| formula | symmetry | system | functional | result | experimental value |
|---|---|---|---|---|---|
| Zr2NiAs2 | P63/mmc | - | DFT-r2SCAN | cell volume per atom 18 A^3/atom | - |
| Na3PdGa3O8 | R-3m | - | DFT-r2SCAN | convex hull distance ΔE_hull 0.0 meV per atom; cohesive energy (E_coh) 4.35 eV atom⁻¹; calculated density 5.16 g/cc | - |
| Mg2ScVO6 | R3 | neutral Mg vacancy (site 1 of 2), 40-atom cell | DFT-r2SCAN | total magnetic moment per cell 1.997 Bohr magnetons; maximum site-projected spin moment 0.592 Bohr magnetons | - |
| MgV2Se3 | P63/mcm | gap: HSE06, wavelength: 589, thickness: 500 | an independent-particle absorption spectrum (r²SCAN+rVV10, shifted to HSE06's gap) | theoretical optical absorption edge minus bandgap 0.08 eV; RI at 589 nm 2.77; refractive-index anisotropy at 589 nm 0.127 | - |
| Zn3V2O8 | R-3m | temperature: 300 | DFT-r2SCAN | r2SCAN Boltzmann-transport lattice thermal conductivity κl along the best-conducting direction at 300 K 4.22 W m⁻¹ K⁻¹; isotropic average of the lattice thermal conductivity tensor at 300 K without isotopic disorder (phonon Boltzmann equation, r2SCAN meta-GGA) 3.35 W m⁻¹ K⁻¹; τ_4ph⁻¹/τ_tot⁻¹ for heat-carrying modes (r2SCAN-BTE, T = 300 K) 11.8 %; Λ at κ_cum/κL = 0.5 (r2SCAN phonon BTE, 300 K) 21.0 nm; lattice contribution to the thermal conductivity along a at 300 K (Boltzmann transport, r2SCAN functional) 2.89 W m⁻¹ K⁻¹; r2SCAN lattice thermal conductivity κL in the b direction at 300 K from the phonon Boltzmann equation 2.89 W m⁻¹ K⁻¹ | - |
| cubic CdS(110) deposited on Pb2O3(10-1) | - | - | r²SCAN+rVV10 | interfacial work of separation 0.882 J m⁻²; shortest film–substrate distance 1.65 Å; interface dipole Δ -0.0873 eV | - |
| Li2CdGeS4 | I-42m | - | DFT-HSE06 | theoretical min. direct gap 3.451 eV | Li2CdGeS4 (Pmn21): optical gap = 3.15 eV (powder, direct, diffuse reflectance) |
| Y3Ga5 | Cmcm | - | DFT-r2SCAN | CIELAB lightness L* 76; CIE 1976 a* coordinate 1; color parameter b* 1; chroma C* 2 | - |
| LaCrAs2 | - | film, in (11-20) orientation,, film thickness ~8 Å, plane indexed on the ordered lattice | HSEsol | D(E) averaged from about 0.2 eV below to about 0.2 eV above EF 0.212 states/eV per atom; spin polarisation near the Fermi level 47.61 %; maximum site-projected spin moment 3.260 Bohr magnetons | - |
| La4Rh7Ga6 | Im-3m | - | DFT-r2SCAN | number of electrons in occupied 5d states per La atom 2.1; band center ε_5d − EF of occupied La states -2.79 eV; number of electrons in occupied 4f states per La atom 0.2; band center ε_4f − EF of occupied La states -1.77 eV; number of electrons in occupied 4d states per Rh atom 8.3; band center ε_4d − EF of occupied Rh states -2.25 eV | - |
| sinoite (disilicon dinitride oxide) | - | - | DFT-PBEsol | cell volume per atom 12 A^3/atom | volume = 11.81 Å³/atom (diffraction) |
| La2CuSn6 | Amm2 | biaxially strained by +1% in the (001) plane | DFT-PBEsol | cell volume per atom 26 A^3/atom | - |
| strontium disilicide | P4332 | - | DFT-r2SCAN | ε2^inter(0.5 eV) 2.6; ε2^inter(0.75 eV) 3.0; ε2^inter(1 eV) 3.7; ε2^inter(1.25 eV) 3.7; ε2^inter(1.5 eV) 13; ε2^inter(2 eV) 24 | - |
| TiRh3 | Pm-3m | Y substituting for Rh, 1 in 24 | DFT-r2SCAN | substitutional energy 1.1 eV | - |
| K2NaCoN6O12 | Fm-3 | neutral potassium vacancy defect, cell size N_atoms = 44 | sX-LDA | theoretical max. energy gap near EF 3.722 eV; theoretical HOMO-LUMO gap 0.000 eV; total magnetic moment per cell 1 Bohr magnetons; maximum site-projected spin moment 0.325 Bohr magnetons | - |
| Zr2TiAu | P4/mmm | biaxially strained by -0.8% in the (100) plane | PET-OMat-S (machine-learned potential) | lowest zone-center optical phonon frequency (negative if imaginary) 87.49 cm^-1 | - |